The first ionization potential is 10.44 eV for Hg, 7.88 eV for Co, 13.60 eV for H, 8.30 eV for B, 7.86 eV for W and 4.07 eV for Fr.